Heat capacity at 300 K: theory against experiment

### 2H-MoSe2
| source | value | notes |
|---|---|---|
| r2SCAN+rVV10 | 68.7 J/(K mol MoSe2) | calculated |
| expt. | 70.59 J/(mol K) | heat capacity, 298.15 K, adiabatic calorimetry |
| expt. | 68.61 J/(mol K) | heat capacity, 298.15 K, adiabatic calorimetry |
| expt. | 70.584 J/(mol K) | heat capacity, 298.15 K |

### fersmite (CaNb2O6)
| source | value | notes |
|---|---|---|
| r2SCAN | 171.9 J/(K mol CaNb2O6) | calculated |
| expt. | 171.8 J/(mol K) | heat capacity, 298.15 K |

### griceite (LiF)
| source | value | notes |
|---|---|---|
| PET-OMAD-S (machine-learned potential) | 42.96 J/(K mol LiF) | calculated |
| LDA | 40.88 J/(K mol LiF) | calculated |
| PBEsol | 42.14 J/(K mol LiF) | calculated |
| r2SCAN, quasi-harmonic to first order, at constant pressure, with the electrons' part, if any | 42.8 J/(K mol LiF) | calculated |
| PBE | 43.7 J/(K mol LiF) | calculated |
| expt. | 41.6 J/(mol K) | heat capacity, 298 K |
| expt. | 41.9 J/(mol K) | heat capacity, rock-salt, 298 K |
| expt. | 40.6 J/(mol K) | heat capacity, single crystal |

### orthorhombic FeSe2
| source | value | notes |
|---|---|---|
| PET-OMAD-S (machine-learned potential) | 69.03 J/(K mol FeSe2) | calculated |
| PBEsol | 68.25 J/(K mol FeSe2) | calculated |
| r2SCAN | 68.64 J/(K mol FeSe2) | calculated |
| expt. | 72.9 J/(mol K) | heat capacity, 298 K |

### Y5Si3 (P63/mcm)
| source | value | notes |
|---|---|---|
| r2SCAN | 192.8 J/(K mol Y5Si3) | calculated |
| expt. | 187.1 J/(mol K) | heat capacity, 293.8 K |

### rock-salt CaS
| source | value | notes |
|---|---|---|
| PBEsol | 46.8 J/(K mol CaS) | calculated |
| LDA | 46.4 J/(K mol CaS) | calculated |
| PBE | 47.18 J/(K mol CaS) | calculated |
| r2SCAN | 46.8 J/(K mol CaS) | calculated |
| PET-OMAD-S (machine-learned potential) | 46.78 J/(K mol CaS) | calculated |
| expt. | 47.4 J/(mol K) | heat capacity, single crystal, 298 K |
| expt. | 11.32 cal/(mol K) | heat capacity, 295 K |

### alpha-MoSi2 (I4/mmm)
| source | value | notes |
|---|---|---|
| r2SCAN | 64.2 J/(K mol MoSi2) | calculated |
| expt. | 63.6 J/(mol K) | heat capacity, 298 K |

### YAG (Y3Al5O12) (Ia-3d)
| source | value | notes |
|---|---|---|
| r2SCAN | 352 J/(K mol Y3Al5O12) | calculated |
| expt. | 350 J/(mol K) | heat capacity, garnet, 296 K |
| expt. | 360 J/(mol K) | heat capacity, garnet, single crystal, 300 K |